Computed values

As measured, MoO3 (Pnma) has an electronic permittivity of 5.7. molybdenum trioxide (P31m) was studied in DFT (r2SCAN), where its electronic part of the relative permittivity (ε_el) equals 4.76, its lowest optical phonon frequency ω_opt(Γ) equals 121 cm-1, its highest Γ-point phonon frequency including LO–TO splitting equals 997 cm-1 and its average polar-mode frequency ⟨ω⟩ equals 299 cm-1.
Within DFT (r2SCAN), CaDyReH₆ (F4̄3m) (remark: 4f moments left out) is found to have a total magnetic moment per atom of 0.00 μB/atom.
In experiments on BaS (Fm-3m), the formation enthalpy is -460 kJ/mol (298 K). rock salt barium sulfide (Fm3̄m) was studied in DFT-PBEsol, where its formation enthalpy equals -2.13 eV/atom.
Cs₂LaS₂ (R3̄m) was studied in r2SCAN+rVV10, where its ρ_calc equals 3.70 g/cm3, its decomposition energy (negative if stable) equals 34 meV atom⁻¹, its cohesive energy of the solid equals 4.11 eV/atom and its electronic DOS g(E_F) equals 0.49 per eV per atom.
Hg₂CdS₂Br₂ (I2₁2₁2₁) was studied in r2SCAN+rVV10, where its mean atomic volume equals 27.9 Å^3/atom.
Within DFT (r2SCAN), BaPbTc₂O₆ (Fm3̄m) is found to have a mean atomic volume of 12.9 Å^3/atom.
Within hybrid DFT (HSE06), Cs2ZrI6 (Fm-3m) is found to have a computed band-gap energy of 2.59 eV.
RaCdSiTe₄ (I4̄) was studied in HSE06+D3, where its computed band-gap energy equals 1.07 eV.
Within an optimally tuned hybrid (PBE-based, with a spin-orbit correction), VMoO₅(OH) (P1) is found to have a computed direct–fundamental bandgap difference (optimally tuned hybrid functional) of 0.07 eV.
As measured, SnS2 (P-3m1) has a band gap of 2.2 eV (2H, indirect). 2H-tin disulfide (P3̄m1) was studied in LDA (VWN), where its computed band-gap energy equals 1.01 eV.
Within DFT-PBE, lutetium cobaltite perovskite is found to have a ρ_calc of 9.17 g/cm3, a decomposition energy (negative if stable) of 38 meV atom⁻¹ and a cohesive energy of the solid of 5.96 eV/atom.
L12 ScAl3 (Pm-3m) was studied in MS2, where its density of states within about 0.4 eV of the Fermi energy equals 0.311 states/eV per atom.
Within r2SCAN+rVV10, Hg₃ReO₆ (P1̄) is found to have a mean atomic volume of 18.6 Å^3/atom.
magnesium indium selenide (R3̄m) was studied in DFT (r2SCAN), where its mean atomic volume equals 28.0 Å^3/atom.
Within DFT (r2SCAN), ZnV2O4 (Fd-3m) is found to have a formation enthalpy of -2.39 eV/atom.
Pt2Si (I4/mmm) (+3% biaxial strain in the (001) plane, other dimensions held) was studied in DFT (r2SCAN), where its density of states within about 0.2 eV of the Fermi energy equals 0.334 states/eV per atom, its average Fermi velocity equals 8.341 10⁵ m/s, its direction-averaged ω_p equals 6.920 eV, its intraband plasma frequency ω_p (E ∥ ab) equals 5.933 eV, its intraband plasma frequency ω_p (E ∥ c) equals 8.558 eV and its direction-averaged ρλ equals 11.21 10⁻¹⁶ Ω m².
Within r2SCAN+rVV10, ordered CsI₀.₈Br₀.₂ (R3̄m) is found to have a ρ_calc of 4.60 g/cm3, a decomposition energy (negative if stable) of 9 meV atom⁻¹ and a cohesive energy of the solid of 2.96 eV/atom.
Within r2SCAN+rVV10, ZnGa (R-3m) is found to have a highest Drude plasma frequency along any direction of 11.69 eV and a plasma frequency spread Δω_p (max − min) of 3.28 eV.
Experimentally, GaN (P63mc) at ambient pressure has a shear modulus of 123 GPa (isotropic average of measured elastic constants), a Young's modulus of 290 GPa and a C13 of 106 GPa (single crystal, 300 K). Experimentally, GaN (wurtzite, P63mc) at ambient pressure has a C11 of 390 GPa (single crystal, bulk) and a C12 of 145 GPa (single crystal, bulk). wurtzite gallium nitride (P6₃mc) (at 12 GPa) was studied in DFT-PBEsol, where its arithmetic mean of the Voigt and Reuss shear moduli equals 107.1 GPa, its VRH Young's modulus equals 279.7 GPa, its c11 equals 395.9 GPa, its c12 equals 181.9 GPa and its c13 equals 141.4 GPa.
When PuOI (P4/nmm) is measured, the density is 8.46 g/cm³ (tetragonal, 293 K). PuOI (P4/nmm) was studied in r2SCAN+rVV10, where its ρ_calc equals 8.65 g/cm3, its decomposition energy (negative if stable) equals -162 meV atom⁻¹ and its cohesive energy of the solid equals 5.38 eV/atom.
Within rev-vdW-DF2, an atomically thin sheet of graphite (carbon) (P6₃/mmc) (2L) is found to have a cleaving energy of 0.39 J/m^2.
Within r2SCAN+D3(BJ)-ATM, a (0 0 1)-oriented orthorhombic lanthanum scandate surface (Pnma) (11.3 Å thick film) is found to have a surface energy per unit area of 1.47 J/m^2.
Within PBE0, Li₅Cr₈Mo₃O₁₉ (P1) is found to have a maximum magnetic moment on an individual atom of 2.42 μ_B and a saturation magnetisation μ_0M_s of 0.10 T.
Ti₂Mo (P3̄m1) was studied in EAM (force field), where its mean atomic volume equals 17.2 Å^3/atom.
FeCr(BO₃)₂ (P2₁/c) was studied in r2SCAN+rVV10, where its ρ_calc equals 4.30 g/cm3, its decomposition energy (negative if stable) equals 0 meV atom⁻¹ and its cohesive energy of the solid equals 6.20 eV/atom.
Experimentally, unstrained SnO2 (P42/mnm) has a thermal conductivity of 30.3 W/(m K) (ceramic, 311 K, 98% SnO2, bulk density 6.62 g/cm3). Experimentally, unstrained SnO2 (rutile, P42/mnm) has a thermal conductivity of 55 W/(m K) (in the basal plane). Experimentally, unstrained SnO2 (tetragonal, P42/mnm) has a thermal conductivity of 51.4 W/(m K) (single crystal, along c, 298 K, laser flash). cassiterite (tin dioxide) (+0.75% biaxial strain parallel to (001)) was studied in PET-MAD-S 1.6 (machine-learned potential), where its average κ_L at 300 K equals 41.96 W/(m·K), its lattice contribution to the thermal conductivity normal to the c axis at 300 K equals 34.53 W/(m·K), its lattice contribution to the c-axis thermal conductivity at 300 K equals 56.82 W/(m·K) and its Tr(κ_L)/3 at 300 K with zero isotopic mass variance equals 44.52 W/(m·K).
ordered Cs₀.₅Rb₀.₅Cl (P4/mmm) was studied in hybrid DFT (HSE06), where its computed band-gap energy equals 6.59 eV.
Within DFT-PBE, RbBSe₃ (P2₁/c) ((100) plane strained biaxially by +1.6%, remaining dimensions unchanged) is found to have an orientationally averaged effective hole mass (harmonic average) of 1.471 m₀, a strain energy per atom of 1.904 meV atom⁻¹ and a mean biaxial stress (tension positive) of 0.625 GPa.
Within PBEsol+DMFT at 600 K, double perovskite barium manganese tungstate (Fm3̄m) (double counting: following, kelvin: 600) is found to have a magnetic-ion PDOS normalized to the total DOS at the poorer DMFT gap edge (0 when the gap is absent or determined by a wide band) of 2 %.
Within DFT (r2SCAN), Tl₂CuFeF₆ (I4/mmm) is found to have a μ_0M (r2SCAN) of 0.00 T.
TiSi₂O₆ (C222) was studied in HSEsol, where its computed E_g^dir equals 6.013 eV.
a (1 1 0)-oriented IrNi₂Cu surface (Pmmm) (6.4 Å thick film) was studied in DFT-PBE, where its surface energy per unit area equals 1.87 J/m^2.